Calculations on Ca3AlP3 (space group Pnma) with r2SCAN shifted to the HSE06 gap yield a theoretical onset above band gap of 0.59 eV, an onset of direct absorption at 10 per μm of 2.90 eV, a direct absorption at 589 nm of 0.82 per μm and an efficiency of an ideal solar cell 0.5 μm thick by direct absorption of 15.4 %.
With DFT (r2SCAN), we obtain for tetragonal Ca2Pt4Ge3Bi (space group P-4m2) a quadrupole coupling size (Bi) of 338 MHz and a highest NQR line (Bi) of 56.3 MHz.
Calculations on KReBr6 (space group R-3) with SCAN yield a net moment of 0.25 μB per atom.
With vdW-DF2, we obtain for GaCl3 (space group C2/m) an energy of formation of -1.25 eV per atom. In experiments on it, the formation enthalpy is -525 kJ/mol, or -1.36 eV/atom (298 K, thermochemical tables).
Calculations on Cu2MgO4 (space group I41/a) with DFT (r2SCAN) yield a highest mode slope of 4.3 cm-1/GPa, a highest mode Gruneisen parameter of 0.88, a least Gruneisen parameter of modes from 50 cm-1 of 0.36 and a bulk modulus of 144 GPa.
Calculations on orthorhombic CaHOF (space group Pmn21) with DFT (LDA) yield a theoretical smallest direct gap of 5.059 eV.
With r2SCAN+rVV10 with HSE06 band edges, we obtain for a missing Al atom in rhombohedral AlInAs2 (space group R3m) (at the allowed chemical potentials that minimize its formation energy) (remark: further charges may be stable) a formation energy with Fermi level in mid gap of 2.46 eV.
With rVV10, we obtain for A15 NiV3 (at the lattice parameters of V3Ir) a density of states within about 0.2 eV of the Fermi level of 1.658 states/eV per atom.
Calculations on orthorhombic Ti2CaBaO6 (space group Amm2) (-1.5% (010) biaxial strain) with DFT (r2SCAN) yield a volume of 12.0 Å³ per atom.
With hybrid DFT (HSE06), we obtain for orthorhombic Ti2ZrPb3O9 (space group Pmm2) a theoretical band gap of 3.39 eV.
With DFT (r2SCAN), we obtain for rhombohedral Zn12Au6Mg (space group R-3) a states at the Fermi level per eV per atom of its element (Au 5d) of 0.045 and a states at the Fermi level per eV per atom of its element (Zn 3d) of 0.005.
With r2SCAN+U+rVV10, we obtain for cubic NiRa2Cl6 (space group Fm-3m) a sizes of spin moments (with spin-orbit coupling, Ni) of 1.65 μB.
Calculations on C7H2Cl3N (space group P21/c) with r2SCAN+rVV10 yield a volume of 14.9 Å³ per atom.
With DFT (r2SCAN), we obtain for rhombohedral WV3Hf2 (space group R-3m) a field gradient Vzz (Hf) of 9.87 ×10²¹ V/m², a field gradient's asymmetry (Hf) of 0.04, a quadrupole coupling size (Hf) of 804 MHz, a highest NQR line (Hf) of 172 MHz, a field gradient Vzz (V) of 1.34 ×10²¹ V/m² and a field gradient's asymmetry (V) of 0.29.
Calculations on melt-quenched amorphous Ca70Ti30 with DFT (r2SCAN) (remark: a learned potential made the glass; the alloy has partly unmixed; this method failed its lab check) yield a total thermal conductivity (100 K) of 2.46 W/(m K), a total thermal conductivity (150 K) of 3.52 W/(m K), a total thermal conductivity (200 K) of 4.55 W/(m K), a total thermal conductivity (250 K) of 5.56 W/(m K), a total thermal conductivity (400 K) of 8.54 W/(m K) and a total thermal conductivity (500 K) of 10.5 W/(m K).
With r2SCAN+U, we obtain for Mg2MnNb2O8 (space group C2/c) a largest atomic moment of 4.20 μB, a magnetisation of 0.00 T and a lead of parallel spins over the best other order of -2 meV per magnetic atom.